DFT results

Calculations on Cs6Au2I3Cl (C2/m) with r2SCAN+rVV10 yield a mean Bader charge on cesium atoms of 0.81 e, a mean Bader charge on gold atoms of -0.79 e, a mean Bader charge on iodine atoms of -0.80 e and a mean Bader charge on chlorine atoms of -0.86 e.
With r2SCAN+rVV10 shifted to the HSE06 gap, we obtain for Tl2TcBr5Cl (I4mm) a refractive index perpendicular to the c axis at 589 nm of 2.50 and a refractive index at 589 nm for light polarized along c of 2.48.
Calculations on Hg3ZrS2F6 (P-3m1) with r2SCAN yield an energy offset between the first and second valence bands of 0.08 eV.
Calculations on Ca5MnO6 (C2/m) (at 300 K) with r2SCAN+U yield a median phonon MFP for thermal transport of 8.2 nm, a median group velocity v_g of the heat carriers of 3.8 km/s and a median heat-carrier lifetime of 2.6 ps.
Calculations on La2AuN (Pnma) with r2SCAN+rVV10 yield a V_zz(N) of -2.09 ×10²¹ V/m², an asymmetry parameter η of the N EFG tensor of 0.78, a magnitude of the N quadrupole coupling constant of 1.03 MHz and a N NQR frequency ν_NQR (highest line) of 0.973 MHz.
With HSE06, we obtain for a S_O center in a-O66.67Si33.33 (averaged over sites) (remark: this method failed its lab check; a learned potential made the glass; HSE06 spreads holes too much in silica) a double donor level (2+/1+) above E_v of 0.85 eV, a double donor level (2+/1+) below E_c of 6.65 eV, a donor level (1+/0) above E_v of 1.40 eV, a donor level (1+/0) below E_c of 6.09 eV, a transition level (2+/0) above E_v of 1.12 eV and a transition level (2+/0) below E_c of 6.37 eV.
With r2SCAN, we obtain for AgUNbO6 (P-31c) a magnitude of the Nb quadrupole coupling constant of 34.4 MHz, a Nb NQR frequency ν_NQR (highest line) of 5.73 MHz, a V_zz(O) of -1.94 ×10²¹ V/m², an asymmetry parameter η of the O EFG tensor of 0.72, a magnitude of the O quadrupole coupling constant of 1.20 MHz and an O NQR frequency ν_NQR (highest line) of 0.333 MHz.
With r2SCAN, we obtain for HfTiSi (P-62m) a bare plasma frequency ω_pl of 2.80 eV, a √⟨v_F²⟩ of 3.51 ×10⁵ m/s, a resistivity–mean free path product (ρλ) of 22.4 ×10⁻¹⁶ Ω m², a minimum unscreened plasma frequency of 1.86 eV, a max. plasma freq. of 4.08 eV and a ρλ product along the best axis of 10.3 ×10⁻¹⁶ Ω m².
Calculations on a Sb_Ge center in BaGa2Ge2O8 (P21/c) (on the 4e position, fractional coordinates 0.44, 0.7, 0.07) with HSE06 (remark: further charges may be stable) yield a transition level (1+/1-) above E_v of 3.72 eV and a transition level (1+/1-) below E_c of 1.60 eV.
Calculations on a-Si0.86Zr0.14O0.51N0.99 with r2SCAN (remark: a learned potential made the glass) yield an ε_s of 8.747.
With r2SCAN, we obtain for NdCoGa (Pnma) a mean Nd Bader volume of 20.6 Å3, a mean Co Bader volume of 17.4 Å3 and a mean Ga Bader volume of 20.4 Å3.
With MACE-MPA-0 (machine-learned potential), we obtain for Ti5Mo (P-3m1) an average volume per atom of 16.6 Å^3/atom.
With r2SCAN, we obtain for LaAl5 (Cmcm) an average volume per atom of 20.4 Å^3/atom.
With r2SCAN, we obtain for ZrCo3B2(10-11) (P6/mmm) (terminated by half a layer of Co, with B beneath) a work function of 4.60 eV.
Calculations on YAB (YAl3(BO3)4) (R32) with rev-vdW-DF2 yield an E_f of -3.00 eV per atom.
Calculations on AuSnTe4 (P2/m) with r2SCAN+rVV10 yield a mean Bader charge on gold atoms of -0.22 e, a mean Bader charge on tin atoms of 0.74 e and a mean Bader charge on tellurium atoms of -0.13 e.
Calculations on LaNbRh2Bi2 (Pmn21) with r2SCAN yield a calculated smallest direct gap of 0.82 eV and a calculated fundamental gap including spin–orbit effects of 0.69 eV.
Calculations on TeCl4 (C2/c) with r2SCAN0 yield a calculated smallest direct gap of 4.96 eV.
With r2SCAN, we obtain for Ti7TaFe8 (Pm-3m) (remark: the magnetic order is undecided) a site magnetic moment (max.) of 0.86 Bohr magnetons, a magnetization of 0.06 T and an absolute value of the spin polarization at E_F of 65 %.
Calculations on MgRh2Al(1 1 0) (P4/mmm) (4.2 Å thin film) with SCAN+rVV10 (remark: doubtful: it includes the strain energy of another functional's geometry) yield a surface energy per unit area of 2.34 J m⁻².
With r2SCAN+U, we obtain for MgV2O2F6 (C2) an on-site magnetic moment m_V of 0.78 Bohr magnetons and an on-site magnetic moment m_O of -0.14 Bohr magnetons.
When Y3WB7 (Cmcm) is measured, the volume is 11.91 Å³/atom (diffraction). Calculations on Y3WB7 (Cmcm) with r2SCAN yield an average volume per atom of 12.0 Å^3/atom.
Calculations on AgW2O2F9 (P2/c) with r2SCAN+rVV10 yield a density of states effective mass of holes of 31 m_0, a valence-band effective DOS at 300 K of 4.4e+21 cm⁻³ and an energy offset between the first and second valence bands of 0.00 eV.
Calculations on LuAg4(1 0 1) (I4/m) (10.5 Å thin film) with r2SCAN+SOC (remark: doubtful: it includes the strain energy of another functional's geometry) yield a surface energy per unit area of 1.38 J m⁻².